## Ba3CaS4 (Cmmm), 300 K
r2SCAN+rVV10 results
lattice thermal conductivity within one 100 nm grain (a): 2.3 W/(m K)
lattice thermal conductivity within one 100 nm grain (b): 1.9 W/(m K)
lattice thermal conductivity within one 100 nm grain (c): 2.4 W/(m K)

## (010) BaBeO2 surface (Fmmm)
DFT-r2SCAN results
surface ionization energy: 4.80 eV

## SrAu2GeS4 (I222)
r2SCAN+rVV10 results
energy above hull: 25 meV/atom
cohesive energy: 4.04 eV/atom
density: 6.00 g/cm³
formation energy with spin-orbit coupling: -0.785 eV/atom

## Sr2Pd3AlSi4 (P-4m2)
DFT-r2SCAN results
bulk modulus: 99 GPa

## ZrTi2O6 (P1)
DFT-r2SCAN results
remark: signs depend on the cell's orientation
Pockels coefficient (r63): 2.90 pm/V
Pockels coefficient (r41): 2.86 pm/V
Pockels coefficient (r11): -1.32 pm/V
Pockels coefficient (r21): -1.27 pm/V
Pockels coefficient (r31): -1.04 pm/V
Pockels coefficient (r33): -0.98 pm/V

## C10H14 (P21/c)
r2SCAN+rVV10 results
hole mass (at 3° from a): 1.1 m_e
hole mass (at 3° from the normal to the ab plane): 14 m_e

## In7P3As4 (Imm2), point defect Cu_i^0, relative to the pure elements, supercell of 28 atoms
optPBE-vdW results
remark: doubtful: it includes the strain energy of another functional's geometry
formation energy: 1.60 eV

## SnB2O3Cl2 (P31m)
SCAN+rVV10 results
volume: 13.0 Å³/atom

## Mg6RhPd (I4/mmm)
DFT-r2SCAN results
interband ε2 (3 eV): 8.2
interband ε2 (5 eV): 2.8

## La2ZnGe (P21/m)
DFT-r2SCAN results
shear modulus: 29.5 GPa
Young's modulus: 74.9 GPa
Poisson ratio: 0.27
density: 6.31 g/cm³
hydrostatic bulk modulus: 54.5 GPa
universal anisotropy index: 0.50

## PtSc6Se3S2 (C2/m)
DFT-r2SCAN results
resistivity times mean free path along worst axis: 40.0 ×10⁻¹⁶ Ω m²

## Ti5Si3 (P63/mcm)
DFT-r2SCAN results
electron phonon coupling lambda: 0.26
three lowest branches share of lambda: 16 %
superconducting temperature: 0.00 K
superconducting temperature anisotropic: 0.00 K
Sommerfeld coefficient with phonon enhancement: 11 mJ/(K² mol of formula units)
states of both spins at Fermi level: 0.46 per eV per atom

## (110) Ba2ZnSb2 surface (Ibam), top layer Ba, then Sb
r2SCAN+rVV10 results
surface energy: 0.56 J/m2

## Fe4Pd15Te (P4/mmm)
r2SCAN with spin–orbit coupling results
magnetic anisotropy constant: -0.38 MJ/m³
magnetic anisotropy energy: -0.18 meV per magnetic atom
spin magnetisation: 0.69 T

## LiMg4Sc(PO4)4 (P-1)
a hybrid's calculation of manganese's light (HSE06 ΔSCF on r2SCAN+U's structure, scaled to measurement) results
energy of Mn²⁺'s emission: 1.623 eV

## SrMgGe3 (Cmcm)
DFT-r2SCAN results
elastic constant (C44): 21.1 GPa
elastic constant (C55): 29.8 GPa
elastic constant (C66): 15.4 GPa

## C11H15NO5 (P-1)
r2SCAN+rVV10 results
energy above hull: 234 meV/atom
cohesive energy: 4.67 eV/atom
density: 1.45 g/cm³

## C32H36Cl2N4O4Ru (P-1)
r2SCAN+rVV10 results
mean Bader charge (N): -1.26 e
mean Bader charge (H): 0.10 e
mean Bader charge (Ru): 1.19 e
mean Bader charge (C): 0.21 e
mean Bader charge (O): -1.22 e
mean Bader charge (Cl): -0.63 e

## Zr5Rh4Cu (P4/mmm)
DFT-r2SCAN results
permittivity at 633 nm (ε1): -6.8
permittivity at 633 nm (ε2): 12

## K2CuSi4O10 (P21/m)
r2SCAN+U results
energy above hull: 0.0 meV/atom
density: 2.86 g/cm³
measured: density = 2.86 g/cm³ (single crystal, measured density)

## melt-quenched amorphous Si0.4N0.4O0.2, point defect O_i
DFT-HSE06 results
remark: this method failed its lab check in oxides; a learned potential made the glass
standard deviation over sites of the transition level above valence band (0/-1): 0.81 eV
standard deviation over sites of the transition level above valence band (-1/-2): 0.55 eV
standard deviation over sites of the transition level above valence band (0/-2): 0.50 eV

## Zn3CrN4 (Pmn21)
DFT-r2SCAN results
r2SCAN gap without the coupling: 1.30 eV

## C3H6MnN4O4 (Pca21), (110) surface, ending in H over H3O
r2SCAN+rVV10 results
filled surface states above valence top: 0.16 eV
tensile surface stress averaged over directions: 0.7 N/m

## HfZr4TiSi4 (P4/m), (110) surface, ending in half a plane of Si over Zr and, on the other side, ending in half a plane of Si over Zr2Si2
DFT-r2SCAN results
mean surface energy: 2.24 J/m²
mean tensile surface stress averaged over directions: 1.8 N/m